DFT results

DFT-PBEsol run on Nb2PtTa2 [Cm, monoclinic] finished: aggregate compressional wave velocity VP = 4.686 km/s, transverse sound velocity vt of the polycrystalline aggregate = 2.301 km/s, Debye temperature from elastic constants = 299.8 K
DFT (r2SCAN) run on Gd3NbO7 [C2221, orthorhombic], +4.5% shear strain between [010] and [100] finished: magnetic moment = 1.91 μB/atom
r2SCAN+rVV10 run on CH3O3 [P21/c, monoclinic] finished: average Bader volume of C = 4.5 Å³, average Bader volume of H = 1.5 Å³, average Bader volume of O = 16.1 Å³
DFT (LDA) run on Rh2SnU2 [P4/mbm, tetragonal] finished: spin polarisation in the vicinity of the Fermi level = 62.24 %, largest local spin magnetic moment μ_spin = 0.943 Bohr magnetons [experimental value: ordered moment = 0.5 μB (single crystal, for U, single-crystal neutron diffraction)]
DD-r2SCANH run on I-copper tungsten sulfide [I-42m, tetragonal] finished: theoretical smallest direct gap = 2.947 eV
r2SCAN+rVV10 run on AlHS [Pnnm, orthorhombic] finished: hole effective mass along [010] = 1.0 m_0, mh* along a = 1.6 m_0, mh* (∥ c) = 1.9 m_0
DFT (r2SCAN) run on YCoZn4 [F-43m] finished: small-sphere absorption in water over the 400–700 nm range = 9.6 μm²/μm³, small-sphere absorption in water over the 700–1350 nm range = 2.7 μm²/μm³
DFT (r2SCAN) run on CmAtO5 [C2/c, monoclinic] finished: mean net Bader charge per curium atom = 2.33 e, average At Bader charge = 3.27 e, average O Bader charge = -1.12 e